First-principles data

intermetallic Ti2Ru3Al (space group P4/mmm), +2.4% (001) biaxial strain by SevenNet-l3i5 (machine-learned potential) (remark: without LO-TO splitting) → top zone-centre optical mode 387 1/cm
intermetallic La3Cu4Zn2 (space group C2/m) by DFT-r2SCAN → 3d-projected electron count per Zn site in the occupied bands 9.9, occupied Zn 3d band center relative to the Fermi level -7.47 eV
magnesium molybdenum oxide (MgMo2O4) (space group Pnma) by r²SCAN+U → formation energy per atom -2.15 eV atom⁻¹
Rb2U3O8(TeO3)2 (space group P-1) by r²SCAN shifted to the HSE06 gap + SOC → static index of refraction (electronic only) 1.86, optical dielectric constant 3.48, refractive index at a wavelength of 589 nm 1.91, long-wavelength refractive-index anisotropy 0.103, birefringence at 589 nm 0.115, Abbe number 26
intermetallic Sr2Pd2Au15 (space group R-3m) by DFT-r2SCAN → reflectance at a wavelength of 450 nm 48 %, reflectance at a wavelength of 550 nm 57 %, reflectance at a wavelength of 633 nm 62 %, reflectance at a wavelength of 650 nm 62 %
ordered Hf0.5Zr1.5N (space group Amm2) by DFT-PBEsol (remark: without LO-TO splitting) → top zone-centre optical mode 559 1/cm
rock-salt europium selenide by r²SCANh (remark: without LO-TO splitting) → top zone-centre optical mode 125 1/cm [experimental value: zone-centre TO phonon = 130 cm⁻¹ (cubic, 4.2 K, Raman scattering)]
thallium cobalt tin telluride (Tl2CoSnTe4) (space group I-42m) by DFT-r2SCAN → formation energy per atom -0.24 eV atom⁻¹
intermetallic Ca2Au6Sn (space group P-3m1) by DFT-r2SCAN → bulk modulus K 88 GPa
indium monotelluride (space group R-3m) by MN12-SX → computed min. direct gap 0.546 eV [experimental value: InTe (tetragonal TlSe-type, I4/mcm): band gap = 0.4 eV (77 K, scanning tunnelling spectroscopy)]
rubidium mercury oxide (Rb2HgO) (space group Cm) by r²SCAN+rVV10 → formation energy per atom -0.81 eV atom⁻¹
mercury bismuth fluoride (HgBi2F8) (space group C2/m) by B1WC → computed electronic band gap 4.67 eV
intermetallic Cs2K2HgBi2 (space group R-3m) by DFT-HSE06 → computed electronic band gap 0.99 eV
MgBeTe2 (space group P-4m2), holes by HSE06 + SOC → Seebeck coefficient α for a doping density of 1e+18/cm³ at 600 K 547 μV/K, Seebeck coefficient α for a doping density of 1e+19/cm³ at 600 K 354 μV/K, Seebeck coefficient α for a doping density of 1e+20/cm³ at 600 K 194 μV/K, Seebeck coefficient α for a doping density of 1e+21/cm³ at 600 K 80 μV/K
lanthanum lead iodide (La2PbI2) (space group R-3m), nanosheet, 1L nanosheet by r²SCAN+rVV10+SOC → cleaving energy 0.20 J/m2
cesium scandium aluminum telluride (Cs2ScAlTe4) (space group C2) by DFT-PBEsol → longitudinal sound speed in the polycrystalline material 2.148 km/s, transverse acoustic velocity vT in polycrystalline form 1.176 km/s, elastic-constant Debye temperature TD 113.3 K
CeTbSe2S (space group Cmcm) by r²SCAN+rVV10 (remark: 4f levels left out) → density ρ 6.27 g/cm³, net magnetic moment excluding Tb 4f moments 1 μB per formula unit
magnesium palladium arsenide (MgPd6As) (space group P4/mmm) by DFT-r2SCAN → Bader volume averaged over Mg sites 5.4 Å³, Bader volume averaged over Pd sites 16.7 Å³, Bader volume averaged over As sites 15.0 Å³
As3Ga2In3Sb2 (space group Imm2), uniaxial strain ∥ [010]: +1.5% by MACE-MPA-0 (machine-learned potential) → strain energy per atom 1.220 meV atom⁻¹, uniaxial stress σ (positive in tension) 0.875 GPa
La3MgPd12 (space group P4/mmm) by DFT-r2SCAN → computed electronic band gap 0.00 eV
hexagonal perovskite barium vanadium sulfide by DFT-r2SCAN → 5p-projected electron count per Ba site in the occupied bands 6.0, occupied Ba 5p band center relative to the Fermi level -12.93 eV, 3d-projected electron count per V site in the occupied bands 3.7, occupied V 3d band center relative to the Fermi level -2.57 eV, 3p-projected electron count per S site in the occupied bands 4.9, occupied S 3p band center relative to the Fermi level -2.74 eV
disilicon dinitride oxide (space group Cmc21), Ni_i by r²SCAN, against HSE06's band edges → donor ionization energy 2.85 eV, acceptor level above the VBM 4.86 eV, deepest defect transition level, from the nearer of the VBM and CBM 2.85 eV
intermetallic Mg2Pd3In2 (space group R-3m) by DFT-r2SCAN → reflectance at a wavelength of 450 nm 47 %, reflectance at a wavelength of 550 nm 69 %, reflectance at a wavelength of 633 nm 77 %, reflectance at a wavelength of 650 nm 78 %
rubidium sodium thallium fluoride (RbNaTlF3) (space group P21/m) by DFT-r2SCAN → conduction-band density-of-states effective mass 3.1 m_e, effective conduction band density of states (300 K) 1.4e+20 cm⁻³, splitting between the lowest and second-lowest conduction bands 0.00 eV, hole effective mass 2.2 m_e, hole density-of-states effective mass 8.3 m_e, effective valence band density of states (300 K) 6e+20 cm⁻³